Computed values

MgFe2O5 in Cmcm / r2SCAN+U / electron effective mass along [001] 1.0 mₑ / electron m* (∥ b) 2.3 mₑ / effective electron mass in the a direction 9.4 mₑ
IrF4 in P2_1/c / r2SCAN+rVV10 / electron effective mass along [001] 12 mₑ / electron m* (∥ b) 14 mₑ
C4H14Na2O9S4 in Pc / r2SCAN+rVV10 / electron m* at 2° relative to the c axis 9.7 mₑ / electron m* (∥ b) 32 mₑ
Ra3Y2Cu2PtO10 in C2/m / DFT-r2SCAN / effective electron mass in the a direction 16 mₑ / electron m* (∥ b) 35 mₑ
YSeCl in Pmmn / r2SCAN+rVV10 / effective electron mass in the a direction 1.0 mₑ / electron m* (∥ b) 1.2 mₑ / electron effective mass along [001] 1.5 mₑ
Ra(H2S)(SH)2 in Pmc2_1 / r2SCAN+rVV10 / electron effective mass along [001] 0.44 mₑ / effective electron mass in the a direction 0.50 mₑ / electron m* (∥ b) 0.82 mₑ
Ba3Cr2SbO9 in Ama2 / r2SCAN+U / electron effective mass along [001] 4.4 mₑ / electron m* (∥ b) 6.1 mₑ
Ra3CoNb2O9 in P-3m1 / r2SCAN+U / me* in the ab plane 1.3 mₑ / electron effective mass along [001] 1.1 mₑ
K3Sm2ErO6 in C2/m / DFT-r2SCAN / effective mass of electrons at an angle of 7° to [101] 0.68 mₑ / electron m* (∥ b) 0.70 mₑ / effective mass of electrons at an angle of 11° to [10−1] 0.72 mₑ
KVOBr4 in C2 / r2SCAN+rVV10 / electron m* at 10° relative to the c axis 1.4 mₑ / CB effective mass me* at 10° from the a* direction 8.1 mₑ / electron m* (∥ b) 15 mₑ
CsPb(BF4)Cl2 in P-4m2 / DFT-r2SCAN / me* in the ab plane 0.87 mₑ / electron effective mass along [001] 1.8 mₑ
MgSnSiO5 in C2/c / DFT-r2SCAN / electron effective mass at 10° from the normal to the ab plane 0.37 mₑ / electron effective mass at 10° from the a axis 0.39 mₑ / electron m* (∥ b) 0.41 mₑ
KSnVO5 in C2/c / DFT-r2SCAN / electron effective mass along [001] 0.80 mₑ / electron m* (∥ b) 1.1 mₑ / me* (⊥ bc) 2.0 mₑ
KSrCrO4 in Pnma / r2SCAN+U / electron m* (∥ b) 2.5 mₑ / electron effective mass along [001] 10 mₑ / effective electron mass in the a direction 10 mₑ
Na2AgNpO6 in C2/m / DFT-r2SCAN / electron m* (∥ b) 0.94 mₑ / electron effective mass along [001] 1.1 mₑ / me* (⊥ bc) 28 mₑ
CsRb2Np3O12 in R-3m / DFT-r2SCAN / me* in the ab plane 40 mₑ
Tl2PtBrCl3 in Amm2 / r2SCAN+rVV10 / electron effective mass along [001] 0.49 mₑ / electron m* (∥ b) 0.57 mₑ / effective electron mass in the a direction 2.5 mₑ
Tl2MnGeBr6 in R-3 / r2SCAN+U+rVV10 / me* in the ab plane 0.60 mₑ / electron effective mass along [001] 0.46 mₑ
CsCeAgS3 in Cmcm / r2SCAN+rVV10 / effective electron mass in the a direction 35 mₑ
C12H14N2 in P2_1 / r2SCAN+rVV10 / electron m* (∥ b) 1.1 mₑ / effective electron mass in the a direction 7.2 mₑ
Ga2O3 in Cmc2_1 / DFT-r2SCAN / electron effective mass along [001] 0.33 mₑ / effective electron mass in the a direction 0.37 mₑ / electron m* (∥ b) 0.37 mₑ; vs measured: Ga2O3 (beta, monoclinic, C2/m): electron mass 0.28 m_e; Ga2O3 (β, C2/m): electron mass 0.28 m_e (single crystal, approximate)
PbSeBr6 in R-3 / r2SCAN+rVV10 / me* in the ab plane 0.62 mₑ / electron effective mass along [001] 0.91 mₑ
Na2Mn3Cl8 in R-3m / r2SCAN+U / me* in the ab plane 2.0 mₑ
CoAt2 in I-42d / r2SCAN+rVV10 / me* in the ab plane 4.5 mₑ / electron effective mass along [001] 6.0 mₑ